DFT results

TaWGe4 (P4/mmm, tetragonal)
functional: DFT (PBEsol)
lowest optical phonon at the zone centre (negative if imaginary): 119.9 cm⁻¹
resistivity from phonons at 300 K (in the basal plane): 14.47 μΩ cm
resistivity from phonons at 300 K (along c): 36.25 μΩ cm
electron-phonon coupling constant λ: 0.231
electrons' mean free path at 300 K: 11.33 nm

HfTa3Al2C2 (P3m1, trigonal)
functional: r2SCAN meta-GGA
lowest optical phonon at the zone centre (negative if imaginary): 63.29 cm⁻¹

CdTe, (001) in-plane biaxial strain of -1%
functional: PET-MAD-S 1.6 (machine-learned potential)
lowest optical phonon at the zone centre (negative if imaginary): 134.3 cm⁻¹

TaWMo2 (Cmm2, orthorhombic)
functional: r2SCAN meta-GGA
lowest optical phonon at the zone centre (negative if imaginary): 101.7 cm⁻¹

GaAlBAs3 (P3m1)
functional: DFT (PBEsol)
lowest optical phonon at the zone centre (negative if imaginary): 58.08 cm⁻¹
mean lattice thermal conductivity at 300 K: 25.20 W/(m K)
lattice thermal conductivity across the c axis at 300 K: 27.91 W/(m K)
mean lattice thermal conductivity at 300 K with a single isotope of each element: 25.60 W/(m K)

RhRu3 (P-6m2, hexagonal)
functional: r2SCAN meta-GGA
lowest optical phonon at the zone centre (negative if imaginary): 124.7 cm⁻¹
resistivity from phonons at 300 K (in the basal plane): 7.945 μΩ cm
resistivity from phonons at 300 K (along c): 11.26 μΩ cm
electron-phonon coupling constant λ: 0.429
electrons' mean free path at 300 K: 7.325 nm

ScRuNi2O6 (R3, rhombohedral)
functional: PET-OMat-S (machine-learned potential)
remark: not the ground state
lowest optical phonon at the zone centre (negative if imaginary): 162.8 cm⁻¹

Sc3InB (Pm-3m, cubic), in the unit cell of Sc3InN
functional: DFT (PBE)
lowest optical phonon at the zone centre (negative if imaginary): 139.0 cm⁻¹

WTaAl2 (P4/mmm, tetragonal), in the unit cell of TiTaAl2
functional: DFT-LDA
lowest optical phonon at the zone centre (negative if imaginary): 77.64 cm⁻¹

ReSTe (P-6m2)
functional: PBE+D3(BJ)
lowest optical phonon at the zone centre (negative if imaginary): 29.39 cm⁻¹

layered LiCoO2, (0001) in-plane biaxial strain of +2.4%
functional: DFT (PBEsol)
lowest optical phonon at the zone centre (negative if imaginary): 224.9 cm⁻¹
mean lattice thermal conductivity at 300 K: 20.81 W/(m K)
lattice thermal conductivity across the c axis at 300 K: 28.20 W/(m K)
lattice thermal conductivity along the c axis at 300 K: 6.047 W/(m K)
mean lattice thermal conductivity at 300 K with a single isotope of each element: 21.12 W/(m K)
expt.: unstrained LiCoO2 (R-3m): thermal conductivity 4 W/(m K) (polycrystal, 280 K, steady-state)

ZnSe, -1.6% [001] uniaxial strain
functional: DFT (PBEsol)
lowest optical phonon at the zone centre (negative if imaginary): 211.6 cm⁻¹
mean lattice thermal conductivity at 300 K: 20.36 W/(m K)
lattice thermal conductivity across the c axis at 300 K: 20.45 W/(m K)
lattice thermal conductivity along the c axis at 300 K: 20.17 W/(m K)
mean lattice thermal conductivity at 300 K with a single isotope of each element: 21.44 W/(m K)
expt.: unstrained ZnSe (F-43m): thermal conductivity 0.19 W/(cm K) (300 K, lattice part), thermal conductivity 0.19 W/(cm K) (298 K)

AuPd2In (P-3m1)
functional: r2SCAN meta-GGA
lowest optical phonon at the zone centre (negative if imaginary): 65.78 cm⁻¹
resistivity from phonons at 300 K (in the basal plane): 10.17 μΩ cm
resistivity from phonons at 300 K (along c): 9.443 μΩ cm
electron-phonon coupling constant λ: 0.303
electrons' mean free path at 300 K: 13.47 nm

LuPdSb (F-43m, cubic), in the unit cell of LuNiSb
functional: DFT (PBEsol)
lowest optical phonon at the zone centre (negative if imaginary): 175.4 cm⁻¹

PtSi (P4/nmm)
functional: PET-OMat-S (machine-learned potential)
lowest optical phonon at the zone centre (negative if imaginary): 91.56 cm⁻¹

TaSi2C3 (P3m1)
functional: PET-OMat-S (machine-learned potential)
lowest optical phonon at the zone centre (negative if imaginary): 109.1 cm⁻¹